Values from experiment

## KTeOF3 (P42/n, 48 atoms per cell, diffraction)
Measured results
unit cell volume: 802.2 Å³, or 16.71 Å³ per atom

## Hg3S2F2 (I213, Z = 4)
Measured results
unit cell volume: 539.4 Å³, or 19.26 Å³ per atom

## Ta3Au (Cr3Si type, Pm-3n, 8 atoms per cell)
Measured results
unit cell volume: 142.4 Å³, or 17.80 Å³ per atom

## FeTiO3 (ilmenite, R-3, hexagonal axes, 30 atoms per cell)
Measured results
unit cell volume: 315.8 Å³, or 10.53 Å³ per atom